NiF3 [R-3], double counting: following, kelvin: 600 by PBEsol+DMFT at 600 K, paramagnetic => largest long-lived local moment of the paramagnet along a single axis from dynamical mean-field theory 3.7 μB
HfK2S2F2 [C2/m] by r²SCAN with spin-orbit coupling => VBM spin splitting (r2SCAN) 0.000 meV, Rashba parameter at the VBM (r2SCAN) 0.00 eV Å, spin splitting at the bottom of the conduction band with the r2SCAN meta-GGA 0.000 meV, α_R (CBM, r2SCAN) 0.00 eV Å, valley splitting Δ_v of the valence band edge at the r²SCAN level 0.000 meV
rorisite (CaFCl) [P4/nmm], -3% biaxial strain in the (001) plane by DFT-r2SCAN => average volume per atom 17 Å^3/atom; vs measured: unstrained CaFCl (P4/nmm): volume = 17.23 Å³/atom (diffraction)
Cs6S3Br7 [P2] by r²SCAN+rVV10 => average volume per atom 36 Å^3/atom
P2O2Cl2F2 [P-1] by r²SCAN+D4 => computed minimum direct band gap 5.31 eV
Fe2RbCsTe4 [C2] by r²SCAN+rVV10 => magnetization M 0.0 μB per atom
Ga4SbP3 [P-43m] by DFT-PBEsol => bulk modulus B 74 GPa
AlCuTi2 [P4/mmm] by DFT-HSE06 => magnetization M 0.5 μB per atom
Be4Ba15O12Te7 [P-3m1] by an independent-particle absorption spectrum (r²SCAN, shifted to HSE06's gap) => birefringence value (Δn) at λ = 589 nm 0.200, n(589 nm) 2.18, computed energy of the absorption threshold above the fundamental gap 0.19 eV
MgLiSCl [Pmc21] by DFT-HSE06 => computed band gap E_g 4.9 eV
In2SeS [R3m], two-dimensional structure, 1 layer thick by PBE+D3(BJ) => energy of cleavage 0.3 J/m2
defect chalcopyrite Ga2HgS4 [I-4] by DFT-r2SCAN => computed minimum direct band gap 2.03 eV; vs measured: smallest direct gap = 2.84 eV (thiogallate, 300 K, optical)
Y3PtCd5 [P-6] by DFT-PBEsol => ΔH_f -0.6 eV atom⁻¹
PdSe2 [Pa-3], (010) surface, 9.4 Å slab by DFT-PBE => N(E) within ~0.2 eV of E_F 0.416 states/eV per atom
PbCuLi2 [F-43m] by DFT-r2SCAN => stiffness matrix element C44 48.62 GPa, VRH Poisson's ratio 0.256, longitudinal sound velocity v_l (polycrystalline) 3.516 km s⁻¹, polycrystalline transverse sound velocity 2.013 km s⁻¹, Debye temperature from elastic constants 262.1 K
AuCu3-type In3Y [Pm-3m] by rev-vdW-DF2 => average volume per atom 24 Å^3/atom; vs measured: volume = 24.33 Å³/atom (diffraction)
LaB3N4 [P-62c] by DFT-r2SCAN => electronic dielectric constant 5.57, frequency of the softest optical mode at the Brillouin-zone center 106 1/cm, highest phonon frequency at Γ with the non-analytical term correction 1300 1/cm
HfS2 [P63/mmc], sheet, 1 layer by rVV10 => energy of cleavage 0.4 J/m2
ThSe2 [P4/n] by rev-vdW-DF2 => ΔH_f -1.8 eV atom⁻¹
Ga2AlAs3 [I-4m2], +2.25% uniaxial strain along [100], other dimensions held by GFN1-xTB (tight binding) => strain energy 3.411 meV/atom, uniaxial stress σ (positive in tension) 2.028 GPa
hexagonal ReB2 [P63/mmc], +1% uniaxial deformation along [0001], cell otherwise fixed by DFT-PBEsol => c-axis resistivity–mean free path product 6.171 10⁻¹⁶ Ω m², strain energy 2.943 meV/atom, uniaxial stress σ (positive in tension) 10.35 GPa
rhombohedral MoS2, two-dimensional structure, 5L by PBE+D3(BJ) => energy of cleavage 0.6 J/m2
cubic V2ZrO7 [Pa-3] by DFT-r2SCAN => ΔH_f -2.9 eV atom⁻¹
AlNa3S3 [C2] by r²SCAN+rVV10 => magnetization M 0.0 μB per atom
Ba2N [R-3m], (0001) in-plane biaxial strain of -1.2% by DFT-r2SCAN => unit cell dimension a 3.965 Å, c 23.02 Å, ρ 4.587 g/cm³, mean NN distance 2.736 Å, shortest N–X distance (X in the first shell) 2.736 Å, maximum first-shell bond length around nitrogen 2.736 Å; vs measured: unstrained Ba2N (R-3m): a = 4.029, c = 22.425 Å (293 K, diffraction)
Nb2CO [R-3m], neutral Nb vacancy (VNb), pure-element reservoirs, 28-atom supercell by MACE-MPA-0 (machine-learned potential) => E_f 1.0 eV
Ba3Sc2O5Cl2 [I4/mmm] by DFT-r2SCAN => high-frequency dielectric constant ε_∞ (r2SCAN) 3.85
Al2Rb2Se3S [P1] by DFT-HSE06 => computed minimum direct band gap 3.87 eV
Nb3Al5 [P4/mmm] by DFT-r2SCAN => stiffness matrix element C33 214.3 GPa, stiffness matrix element C44 106.8 GPa, VRH Poisson's ratio 0.292
CdBa2As2 [Ibam], temperature: 300 by Boltzmann equation in PET-MAD, on a structure that the potential relaxed and DFT didn't => average κ_L at room temperature (MLIP, BTE) 0.85 W m⁻¹ K⁻¹, MLIP-BTE lattice thermal conductivity κ_L in the best-conducting direction at room temperature 1.09 W m⁻¹ K⁻¹, MLIP-BTE phonon thermal conductivity at room temperature, minimised over all directions 0.61 W m⁻¹ K⁻¹, max-to-min anisotropy ratio of the phonon thermal conductivity at room temperature from BTE calculations with a machine-learned force field 1.79, MLIP-BTE average κ_lat at room temperature with no isotope scattering 0.85 W m⁻¹ K⁻¹, mean frequency-normalised phonon linewidth at room temperature from MLIP-based Boltzmann transport 4.5 %
ScInN2 [P-4m2] by DFT (LDA) => ΔH_f -1.1 eV atom⁻¹
NiCuF6 [R-3] by r²SCAN+U => change in E_AFM − E_FM per 1% volume expansion -5.56 meV per magnetic atom, local moment size ratio m_FM/m_AFM 1.05, relative decrease in the AFM stabilization energy for a 1% volume expansion -3.7 %